HSE06@PBE run on tetragonal ordered CaW0.5Mo0.5O4 (space group I-4, no. 82) finished: computed energy gap = 5.42 eV
PBEsol run on Ge: germanium with 2 C added and 3 Ge removed, structure 5b31e2 finished: relative energy (starting structure = 0) = -0.17 eV
r2SCAN+rVV10 run on monoclinic K3CuAu2Bi2 (space group C2/m, no. 12) finished: magnetic moment = 0.00 μ_B/atom
LDA run on B2 VRu (space group Pm-3m, no. 221) finished: DOS near EF (about ±0.2 eV) = 1.580 states/eV per atom, average Fermi velocity = 3.070 10⁵ m/s
r²SCAN run on orthorhombic PbAl2O4 (space group Ama2, no. 40) finished: atomic volume = 14.1 Å³ per atom; vs experimental value: volume = 14.14 Å³/atom (diffraction)
MACE-MPA-0+D3(BJ) (machine-learned potential) run on paraguanajuatite (Bi2Se3), 2D sheet, 1 monolayer finished: cleaving energy = 0.37 J/m^2
r2SCAN+rVV10 run on orthorhombic CaLaI4 (space group Imma, no. 74), spin polarisation off finished: E_form = -1.68 eV/atom
r²SCAN run on cubic Laves phase YAl2 finished: DOS near EF (about ±0.2 eV) = 0.531 states/eV per atom
r²SCAN run on tetragonal LiMnAlAs2 (space group P-4m2, no. 115) finished: atomic volume = 21.6 Å³ per atom
a learned potential, quasi-harmonic to first order, on a structure that the potential relaxed and DFT didn't run on monoclinic Na2Sr2PbO5 (space group C2, no. 5) finished: average linear thermal expansion coefficient at 300 K (machine-learning potential) = 12.1 ppm/K, mean αL (ML potential, 300–1000 K) = 13.2 ppm/K, MLIP-predicted mode-averaged Gruneisen parameter at T = 300 K = 1.09, MLIP-predicted isochoric thermal pressure coefficient at 300 K = 2.61 MPa/K
SCAN run on rutile SnO2 (space group P42/mnm) finished: mh* (harmonic average over directions) = 1.421 m₀
PBEsol, at 300 K with vibrations run on orthorhombic Nb3B3C (space group Cmcm, no. 63) finished: finite-temperature volume V at 300 K (DFT-PBEsol, vibrations included) = 10.39 Å³ per atom; vs experimental value: volume = 10.47 Å³/atom (diffraction)
r²SCAN run on cubic Pb2YTaO6 (space group Fm-3m, no. 225) finished: electron DOS mass = 0.65 m₀, electron effective mass in the lightest direction = 0.31 m₀, electron effective mass in the heaviest direction = 0.31 m₀, splitting between the lowest and next conduction bands at the conduction band minimum = 1.81 eV, m*_DOS,h = 8.92 m₀, minimum eigenvalue of the hole effective-mass tensor = 1.90 m₀
r2SCAN+rVV10 run on Li6HgBi (space group P4/mmm) finished: solar absorptance of a flat surface = 45 %, Q_LSP (−ε′/ε″) at 555 nm = 0.00, 555 nm reflectivity = 30 %, daylight transmittance at a film thickness of 10 nm = 50 %, ΔR between polarizations at 555 nm = 10 points, ratio of the two largest principal plasma energies (smaller/larger) = 1
PBE run on monoclinic Hf5Sn2S12 (space group P2/m, no. 10) finished: magnetic moment = 0.00 μ_B/atom
rev-vdW-DF2 run on tetragonal ZnCl2 (space group I4/mcm, no. 140) finished: E_form = -1.23 eV/atom; vs experimental value: ZnCl2 (tetragonal): formation enthalpy = -415.1 kJ/mol, or -1.434 eV/atom (298 K)